rock-salt yttrium nitride, hole transport by HSE06 with spin–orbit coupling -> thermoelectric power at 600 K and a carrier density of 1e+18 cm⁻³ 609 uV/K, thermoelectric power at 600 K and a carrier density of 1e+19 cm⁻³ 412 uV/K, thermoelectric power at 600 K and a carrier density of 1e+20 cm⁻³ 226 uV/K, thermoelectric power at 600 K and a carrier density of 1e+21 cm⁻³ 87 uV/K
CaLa3Ir (space group P21) by r2SCAN -> principal EFG component Vzz at the Ca site -2.07 ×10²¹ V/m², absolute value of the nuclear quadrupole coupling constant of calcium 2.04 MHz, highest-frequency Ca NQR line 0.436 MHz
Cd3Be5S4Se4 (space group P3m1) by LDA -> calculated band gap 0.6 eV
Y2InCl7 (space group Pnma) by r2SCAN+rVV10 shifted to the HSE06 gap -> RI (long-wavelength limit) 1.90, electronic dielectric constant 3.62, n(589 nm) 1.95, long-wavelength birefringence 0.034, birefringence (λ = 589 nm) 0.036, V-number 27
C4S3Cl4 (space group P-1) by r2SCAN+rVV10 -> ΔHf 0.0 eV per atom
MgAs4 (space group P41212), V_As, Wyckoff site 8b, x = 0.02, y = 0.9, z = 0.13, growth conditions minimizing the defect formation energy by r2SCAN with HSE06 band edges (remark: further charges may be stable) -> formation energy E_f of the defect with charge +1 for a Fermi level at the top of the valence band 0.61 eV, formation energy E_f of the defect with charge 0 for a Fermi level at the top of the valence band 1.48 eV, formation energy E_f of the defect with charge -1 for a Fermi level at the top of the valence band 2.33 eV
TaNb5Mo6 (space group Immm) by r2SCAN -> ΔHf -0.1 eV per atom
ordered Hf0.5Ti0.5Cu2 (space group Cmmm) by r2SCAN -> maximum spin moment within an atomic sphere 0.68 μB
LiLaO2 (space group P21/c) by r2SCAN -> crystal density 5.64 g cm⁻³, energy relative to competing phases 10 meV/atom, cohesive energy 5.83 eV per atom
Cs2K2ZnSb2 (space group R-3m) by r2SCAN+rVV10 -> volume 47 Å³/atom
anatase (titanium dioxide) by r2SCANh, of the electrons alone, at long wavelengths -> n_max − n_min 0.072, n 2.356; vs lab value: size of the birefringence = 0.073 (anatase, at 589 nm), refractive index = 2.55 (anatase, in air)
Sr2SiO4 (space group Fddd) by r2SCAN+D4 -> total (electronic + ionic) dielectric constant 8
USe2Cl (space group Cmcm) by r2SCAN+rVV10 -> magnitude of the U spin magnetic moment with spin-orbit coupling 1.30 μB, magnitude of the Se spin magnetic moment with spin-orbit coupling 0.16 μB
ilmenite-type magnesium metagermanate (space group R-3), +1% uniaxial strain parallel to [0001] by WC -> calculated band gap 4.0 eV; vs lab value: unstrained MgGeO3 (Pbca): optical gap = 5.68 eV (polycrystal, 295 K, diffuse reflectance)
SrAu2P4 (space group Fddd), hole transport by r2SCAN with spin–orbit coupling (remark: The undoped crystal's own electrons and holes change the coefficient by 10 μV/K or more up to 10¹⁸ per cm³ at 300 K, up to 10¹⁹ at 600 K and up to 10²⁰ at 900 K, and the second set's often at heavier doping and lower temperature too. Those values hang on the gap, and on giving electrons and holes the same relaxation time. r2SCAN usually makes a gap too narrow. HSE06 gives these bands a gap of 0.45 eV) -> peak τ-scaled power factor σS²/τ at 300 K 15 ×10¹⁰ W/(m K² s), peak τ-scaled power factor σS²/τ at 600 K 29 ×10¹⁰ W/(m K² s), peak τ-scaled power factor σS²/τ at 900 K 38 ×10¹⁰ W/(m K² s)
LuCuAs2 (space group P4/nmm), (001) surface, ending in half a plane of As over Lu by r2SCAN -> scalar surface stress ½ Tr f (positive if tensile) 0.1 N/m
Ti6CuSn2 (space group P-62m) by r2SCAN -> Fermi-level density of states 0.61 per eV per atom
ScZrPdIn (space group P4mm) by r2SCAN -> interband part of Im ε(ω) at a photon energy of 3 eV 11, interband part of Im ε(ω) at a photon energy of 5 eV 12
Cu3In3O8 (space group P21/c) by r2SCAN -> maximum phonon frequency 684 1/cm, maximum ωLO(Γ) 665 1/cm, phonon band center 337 1/cm, first-moment Debye temperature 646 K, widest phononic band gap 0 1/cm, zero-point energy (ZPE) 62.6 meV/atom
silver pyrosilicate (space group P2/c), +1.5% uniaxial strain parallel to [010] by PET-MAD-S 1.6 (machine-learned potential) -> volume 13 Å³/atom; vs lab value: unstrained Ag6Si2O7 (P2/c): volume = 13.57 Å³/atom (diffraction)
CsRbLi2Zn2O4 (space group C222), +2% uniaxial strain parallel to [001] by r2SCAN (remark: without LO-TO splitting) -> highest optical phonon frequency at Γ 557 1/cm
β-Al1.25Ga0.75O3/β-Al1.5In0.25Ga0.25O3 on β-Al1.5In0.25Ga0.25O3(001) by a dielectric-dependent hybrid with spin–orbit coupling (remark: this method failed a lab check: barrier for holes) -> VBM of β-Al1.25Ga0.75O3 relative to β-Al1.5In0.25Ga0.25O3 0.051 eV
ordered ZnSe0.5Te0.5 (space group I-42d), (110) slab, 18.6-Å-thick slab by PBEsol -> surface EA 3.9 eV
SrGeV2O8 (space group C2/c), evaluated at temperature T = 600 K by r2SCAN -> median mean free path Λ of thermal energy carriers 10 nm, κ-weighted median phonon speed 2.7 km s⁻¹, thermal-conductivity-weighted median phonon lifetime 3.1 ps
HfCoSi3 (space group Cmmm) by r2SCAN -> absolute value of the nuclear quadrupole coupling constant of cobalt 14.8 MHz, highest-frequency Co NQR line 3.11 MHz
C6H12S2 (space group P-1) by HSE06+D3 -> longest S–neighbour distance in the first coordination sphere 1.793 Å
Ag3PSe4 (space group Pmn21) by an optimally tuned hybrid (PBE-based) -> tuned short-range Hartree–Fock exchange fraction 28.7 %, mean-square spread of the Wannier orbital chosen for optimal tuning 4.29 Å²
Mn2MoSe4 (space group P1) by r2SCAN -> elastic modulus c45 0.1 GPa, elastic modulus c46 -0.2 GPa, elastic modulus c56 -0.2 GPa
Sr2Cu3O4Br2 (space group I4/mmm) by r2SCAN shifted to the HSE06 gap -> RI (long-wavelength limit) 1.99, electronic dielectric constant 3.96, n(589 nm) 2.09, long-wavelength birefringence 0.342, birefringence (λ = 589 nm) 0.450, optical absorption edge at 1 μm⁻¹ (direct transitions only) 3.51 eV
CaZn2GaAl (space group I-4m2) by r2SCAN -> ħω_p 6.31 eV, square root of the mean-square Fermi velocity 9.29 ×10⁵ m/s, electrical resistivity times electron MFP 11.8 ×10⁻¹⁶ Ω m², minimum unscreened plasma frequency 5.72 eV, maximum Drude plasma frequency 6.59 eV, ρλ product along the best axis 11.2 ×10⁻¹⁶ Ω m²
K3InBi2 (space group Ibam) by r2SCAN+rVV10 shifted to the HSE06 gap -> RI (long-wavelength limit) 3.11, electronic dielectric constant 9.69, n(589 nm) 3.44, long-wavelength birefringence 0.196, birefringence (λ = 589 nm) 1.030, optical absorption edge at 1 μm⁻¹ (direct transitions only) 0.80 eV
Cu2CdSnTe3Se (space group Cm), (110) slab, terminated by a half layer of Cd over Te by r2SCAN+rVV10 -> γ_avg 0.54 J/m^2, azimuthally averaged mean surface stress (tensile > 0) 0.0 N/m